{"formula": "cubic AgBiS₂ (silver bismuth sulfide)", "sg": "Fd3̄m", "case": "temperature: 300", "experimental value": "AgBiS2 (P-3m1): volume 22.79 Å³/atom (diffraction); AgBiS2 (phase not stated): standard entropy 166.3 J/(mol K) (298 K, EMF)", "xc": "PET-OMAD, anharmonic (SCPH), at 300 K (on a structure that the potential relaxed and DFT didn't)", "SCPH atomic volume at 300 K using a machine learning interatomic potential [A^3/atom]": 21.73, "S_vib (300 K, SCPH, MLIP) [J/(mol K)]": 168.0}
{"formula": "orthorhombic Ag₂BaSiTe₄", "sg": "I222", "case": "temperature: 300", "xc": "PET-OMAD, anharmonic (SCPH), at 300 K (on a structure that the potential relaxed and DFT didn't)", "SCPH atomic volume at 300 K using a machine learning interatomic potential [A^3/atom]": 31.11, "S_vib (300 K, SCPH, MLIP) [J/(mol K)]": 382.4}
{"formula": "orthorhombic MgMoO₄ (magnesium molybdate)", "sg": "Cmcm", "case": "temperature: 300", "experimental value": "MgMoO4 (C2/m): volume 13.23 Å³/atom (293 K, diffraction), standard entropy 118.8 J/(mol K) (298 K)", "xc": "PET-OMAD, anharmonic (SCPH), at 300 K (on a structure that the potential relaxed and DFT didn't)", "SCPH atomic volume at 300 K using a machine learning interatomic potential [A^3/atom]": 13.33, "S_vib (300 K, SCPH, MLIP) [J/(mol K)]": 112.8}
{"formula": "hexagonal KCuSe", "sg": "P6₃/mmc", "case": "temperature: 300", "experimental value": "volume 24.06 Å³/atom (diffraction)", "xc": "PET-OMAD, anharmonic (SCPH), at 300 K (on a structure that the potential relaxed and DFT didn't)", "SCPH atomic volume at 300 K using a machine learning interatomic potential [A^3/atom]": 23.99, "S_vib (300 K, SCPH, MLIP) [J/(mol K)]": 119.7}
{"formula": "MgNi6ZnN2", "sg": "Fm-3m", "case": "temperature: 300", "xc": "PET-OMAD, anharmonic (SCPH), at 300 K, on a structure that the potential relaxed and DFT didn't", "SCPH atomic volume at 300 K using a machine learning interatomic potential [A^3/atom]": 10.60, "S_vib (300 K, SCPH, MLIP) [J/(mol K)]": 265}
{"formula": "HgCd3P2I2", "sg": "P21", "case": "temperature: 300", "xc": "PET-MAD, anharmonic (SCPH), at 300 K (on a structure that the potential relaxed and DFT didn't)", "SCPH atomic volume at 300 K using a machine learning interatomic potential [A^3/atom]": 33.49, "S_vib (300 K, SCPH, MLIP) [J/(mol K)]": 368.8}
{"formula": "tetragonal Ag₂CaO₄", "sg": "I4₁/a", "case": "temperature: 300", "xc": "PET-MAD, anharmonic (SCPH), at 300 K, on a structure that the potential relaxed and DFT didn't", "SCPH atomic volume at 300 K using a machine learning interatomic potential [A^3/atom]": 12.83, "S_vib (300 K, SCPH, MLIP) [J/(mol K)]": 141.4}
{"formula": "tetragonal Ta₂O₅ (tantalum pentoxide)", "sg": "I4₁/amd", "case": "temperature: 300", "experimental value": "Ta2O5 (Pmmm): volume 12.73 Å³/atom (diffraction); Ta2O5 (phase not stated): standard entropy 143.2 J/(mol K) (298 K)", "xc": "PET-MAD, anharmonic (SCPH), at 300 K, on a structure that the potential relaxed and DFT didn't", "SCPH atomic volume at 300 K using a machine learning interatomic potential [A^3/atom]": 13.83, "S_vib (300 K, SCPH, MLIP) [J/(mol K)]": 144.9}